With GGA-PBEsol, we obtain for Rh₃La₇ (P6₃mc, #186) a shear modulus of 17 GPa and a Young's modulus of elasticity of 46 GPa.
With r2SCAN+rVV10, we obtain for β-GaO(OH) (Pmn21) a shear modulus of 106 GPa and a Young's modulus of elasticity of 260 GPa.
In experiments on Y2Mo3O12 (tetragonal, P-421m), the density is 4.79 g/cm³. Calculations on orthorhombic Y2Mo3O12 (Pbcn) with r²SCAN yield a shear modulus of 16.3 GPa, a Young's modulus of elasticity of 41.5 GPa, a Poisson's ratio σ of 0.28, a mass density of 3.08 g/cm³, a bulk modulus of elasticity of 27.4 GPa and a universal anisotropy index (5G_V/G_R + K_V/K_R − 6) of 1.1.
As measured, SnSb2Te4 (R-3m) has a density of 6.493 g/cm³ (trigonal, calculated from lattice parameters) and a bulk modulus of 31.6 GPa (300 K, high-pressure powder XRD). With r2SCAN+rVV10, we obtain for SnSb₂Te₄ (R3̄m, #166) a shear modulus of 22.7 GPa, a Young's modulus of elasticity of 55.4 GPa, a Poisson's ratio σ of 0.22, a mass density of 6.37 g/cm³, a bulk modulus of elasticity of 31.0 GPa and a universal anisotropy index (5G_V/G_R + K_V/K_R − 6) of 1.8.
Calculations on C₂₆H₂₂Bi₂Br₆S₄ (P1̄, #2) with r2SCAN+rVV10 yield a shear modulus of 6.5 GPa, a Young's modulus of elasticity of 16.6 GPa, a Poisson's ratio σ of 0.27, a mass density of 2.78 g/cm³, a bulk modulus of elasticity of 10.5 GPa and a universal anisotropy index (5G_V/G_R + K_V/K_R − 6) of 4.5.
Calculations on CdTi₂N (P6₃/mmc, #194) with r²SCAN yield a shear modulus of 91 GPa and a Young's modulus of elasticity of 226 GPa.
Calculations on Zn₃Pd₂Sr (P6/mmm, #191) with r²SCAN yield a shear modulus of 35.9 GPa and a Young's modulus of elasticity of 94.9 GPa.
With r²SCAN, we obtain for ZnY₃ (Immm, #71) a shear modulus of 33.3 GPa, a Young's modulus of elasticity of 81.1 GPa, a Poisson's ratio σ of 0.22, a mass density of 4.96 g/cm³, a bulk modulus of elasticity of 48.0 GPa and a universal anisotropy index (5G_V/G_R + K_V/K_R − 6) of 0.16.
Calculations on Fe₂Pu (Fd3̄m, #227) with r²SCAN yield a shear modulus of 19 GPa and a Young's modulus of elasticity of 55 GPa.
Calculations on NaTiO₅P (Pnma, #62) with r²SCAN yield a shear modulus of 61 GPa and a Young's modulus of elasticity of 154 GPa.
With r²SCAN, we obtain for Pd₅CoSe₄ (I222, #23) a shear modulus of 33 GPa and a Young's modulus of elasticity of 91 GPa.
With r2SCAN+U, we obtain for CsCoS₂O₈ (P1̄, #2) a shear modulus of 21.5 GPa, a Young's modulus of elasticity of 52.2 GPa, a Poisson's ratio σ of 0.21, a mass density of 3.52 g/cm³, a bulk modulus of elasticity of 29.1 GPa and a universal anisotropy index (5G_V/G_R + K_V/K_R − 6) of 0.86.